Computed values

crystal & space group & theory & remark & result & lab value \\
\hline
Fe$_3$WO$_6$ & Pa$\bar{3}$ & r2SCAN+U & - & largest atomic moment 3.37 μB; magnetisation 0.00 T; lead of parallel spins over the best other order -32 meV per magnetic atom & - \\
LaF & P2$_1$/c & r2SCAN & the magnetic order is undecided & largest atomic moment 0.09 μB; magnetisation 0.00 T; size of the spin polarisation at Fermi level 9 % & - \\
CaCu5-type LaCo$_5$ & - & revTPSS & - & largest atomic moment 1.58 μB; magnetisation 0.99 T; size of the spin polarisation at Fermi level 80 %; lead of parallel spins over the best other order 50 meV per magnetic atom & ordered moment = 1.6 μB (for Co, 293 K, time-of-flight neutron powder diffraction), saturation magnetisation = 0.909 T (CaCu5 type) \\
SmMn2Ge2 & I4/mmm & r2SCAN & 4f moments left out & largest atomic moment 3.59 μB; magnetisation 0.00 T; size of the spin polarisation at Fermi level 0.00 %; lead of parallel spins over the best other order -68 meV per magnetic atom & saturation moment per atom = 0.82 μB (ThCr2Si2-type body-centred tetragonal, single crystal, SQUID magnetometry) \\